First-principles data

Ti2AuSn in I4/mmm
functional: r2SCAN
mean Bader basin volume (Ti): 12.1 Å³
mean Bader basin volume (Au): 25.1 Å³
mean Bader basin volume (Sn): 22.6 Å³

GaAgMg2Se4 in I-42m, tetragonal, +2.25% [100]/[001] shear strain
functional: r2SCAN
lowest optical phonon at the zone centre (negative if imaginary): 46.95 cm⁻¹
mean electronic relative permittivity: 5.530
long-wavelength refractive index (mean over directions): 2.352

V4FeGaC2 in P-6m2
functional: r2SCAN
volume: 11.5 Å³/atom

Hf2Sn2O in P4/mmm
functional: PBEsol
remark: without LO-TO splitting
highest zone-center phonon: 500 cm-1

Zn2CdMgS4 in I-4, tetragonal
functional: r2SCAN+rVV10
magnetic moment: 0.00 μB/atom

Ta2ZrGe2Si4 in C222, orthorhombic
functional: r2SCAN+SOC
density of states within about 0.2 eV of the Fermi level: 0.198 states/eV per atom

Mg2Ge3O8 in C2/m, monoclinic, absolute temperature 600 K
functional: r2SCAN
lattice thermal conductivity within one 100 nm grain (a): 4.1 W/(m K)
lattice thermal conductivity within one 100 nm grain (b): 6.8 W/(m K)
lattice thermal conductivity within one 100 nm grain (c): 7.5 W/(m K)

Zn3CdS4 in P-43m, cubic, S_Cd center
functional: r2SCAN with HSE06 band edges
zero phonon line (hole capture at charge -1): 1.93 eV
relaxation energy (hole capture at charge -1): 1.18 eV
mean phonon energy (hole capture at charge -1): 12 meV
lower bound on the Huang Rhys factor (hole capture at charge -1): 97.0
classical barrier to nonradiative capture (hole capture at charge -1): 0.12 eV
emission peak if radiative (hole capture at charge -1): 0.76 eV

AlIr3Y3 in Cmcm, orthorhombic
functional: r2SCAN
interband ε2 (0.5 eV): 63
interband ε2 (0.75 eV): 48
interband ε2 (1 eV): 36
interband ε2 (1.25 eV): 26
interband ε2 (1.5 eV): 23
interband ε2 (2 eV): 16

Pd4Sr3Sb4 in Pmmm, orthorhombic, V_Sr× center (12-fold site), supercell of 33 atoms
functional: r2SCAN
density of states within about 0.4 eV of the Fermi level: 0.353 states/eV per atom

Ga2HgS2Se2 in C2, monoclinic, pressurized to 1 GPa
functional: PBEsol
lowest optical phonon at the zone centre (negative if imaginary): 49.08 cm⁻¹

AlCu2BS4 in I-4, tetragonal, negative charge carriers (e⁻)
functional: HSE06 with spin–orbit coupling
Seebeck coefficient at 900 K (doping 1e+18 per cm³): -575 μV/K
Seebeck coefficient at 900 K (doping 1e+19 per cm³): -379 μV/K
Seebeck coefficient at 900 K (doping 1e+20 per cm³): -210 μV/K
Seebeck coefficient at 900 K (doping 1e+21 per cm³): -109 μV/K

Zn3Nb2Ti4C3 in C2/c, monoclinic
functional: r2SCAN
nearest neighbours (Ti–C): 2.09 Å
nearest neighbours (Nb–C): 2.18 Å
nearest neighbours (Zn–Zn): 2.73 Å

InSiTe3 in P-31m, trigonal, Mo_Te center, 1-in-18 replacement
functional: r2SCAN+rVV10
lattice constant c: 7.220 Å
mean distance from the doped site to its nearest neighbour: 2.639 Å
change in volume per atom: -1.142 %

Al9Pd2La in I41/amd, tetragonal
functional: r2SCAN
permittivity at 633 nm (ε1): -11
permittivity at 633 nm (ε2): 25

(102)-oriented Cu4TlSe3 surface in P4/mmm, tetragonal, Cu termination above Cu and Se
functional: r2SCAN
tensile surface stress averaged over directions: 0.0 N/m

Ca3Tl4F10 in I4/mmm, tetragonal
functional: r2SCAN
theoretical least direct gap: 4.49 eV
theoretical band gap with spin-orbit coupling: 4.27 eV

RuTlCs2OF5 in I4mm, tetragonal
functional: r2SCAN shifted to the HSE06 gap
refractive index at 589 nm (across c): 1.72
refractive index at 589 nm (along c): 1.86

B20 RuSi, (111) biaxial strain, ε = +1.5%
functional: HSE06
volume: 13.1 Å³/atom

Ni4Zr3Y2 in P21/c, monoclinic
functional: r2SCAN
mean Bader charge (Y): 1.55 e
mean Bader charge (Zr): 1.20 e
mean Bader charge (Ni): -1.68 e

Fr3MnCl5 in I4/mcm
functional: r2SCAN+U+rVV10
energy above hull: 17 meV/atom
density: 4.68 g/cm³
formation energy with spin-orbit coupling: -2.053 eV/atom

CaO2H2 in P-3m1, trigonal
functional: B3LYP
elastic constant C33: 20.6 GPa
elastic constant C44: 6.7 GPa
elastic constant C66: 34.9 GPa
measured: C33 = 33.6 GPa (single crystal, Brillouin scattering), C44 = 12 GPa (portlandite, single crystal, Brillouin spectroscopy), C66 = 31.55 GPa (portlandite)

NaCuSnO3 in Pnma
functional: r2SCAN
quadrupole coupling size (Cu): 46.9 MHz
highest NQR line (Cu): 23.5 MHz
field gradient Vzz (Sn): 9.94 ×10²¹ V/m²
field gradient's asymmetry (Sn): 0.89

defect chalcopyrite Al2CdSe4 in I-4, tetragonal
functional: r2SCAN+rVV10
highest phonon frequency: 400 cm-1
highest longitudinal phonon frequency at gamma: 400 cm-1
mean phonon frequency: 189 cm-1
Debye temperature of the mean phonon frequency: 363 K
widest phonon gap: 98 cm-1
zero point energy: 35.2 meV/atom

Ga3AlN3As in Pm, +2.4% biaxial strain in the (001) plane, other dimensions held
functional: r2SCAN
lowest optical phonon at the zone centre (negative if imaginary): 78.14 cm⁻¹

CoFeHfB2 in I-4m2, tetragonal
functional: r2SCAN
field gradient Vzz (Hf): -8.27 ×10²¹ V/m²
field gradient's asymmetry (Hf): 0.00
quadrupole coupling size (Hf): 674 MHz
highest NQR line (Hf): 144 MHz
field gradient Vzz (Fe): -1.71 ×10²¹ V/m²
field gradient's asymmetry (Fe): 0.00

BiAgRbCs in P21/m, monoclinic
functional: r2SCAN+rVV10
nearest neighbours (Ag–Bi): 2.77 Å
nearest neighbours (Rb–Bi): 3.76 Å
nearest neighbours (Cs–Rb): 3.87 Å

MnLaSi in P4/nmm, tetragonal
functional: r2SCAN
magnetic moment: 0.00 μB/atom
measured: saturation moment per atom = 0.08 μB (PbFCl type)

Al4Fe2HfSc in Pm, monoclinic
functional: r2SCAN
quadrupole coupling size (Hf): 1460 MHz
highest NQR line (Hf): 313 MHz

wurtzite GaN in P63mc, B on Ga's site next to interstitial F
functional: r2SCAN
remark: B_Ga–F_i(+1) can rearrange into a lower defect; B_Ga–F_i can rearrange into a lower defect; the host may rearrange around B_Ga–F_i(+1); F_i can rearrange into a lower defect
binding energy (positive if they attract) (B_Ga(0) + F_i(+1) → B_Ga–F_i(+1)): 1.47 eV

La3Ni2In3 in C2/m
functional: r2SCAN
colour CIELAB (L*): 79
colour CIELAB (a*): 0.00
colour CIELAB (b*): 1
colour CIELAB (C*): 1

EuZr4P6O24 in R-3, rhombohedral
functional: r2SCAN
nearest neighbours (P–O): 1.52 Å
nearest neighbours (Zr–O): 2.03 Å
nearest neighbours (Eu–O): 2.60 Å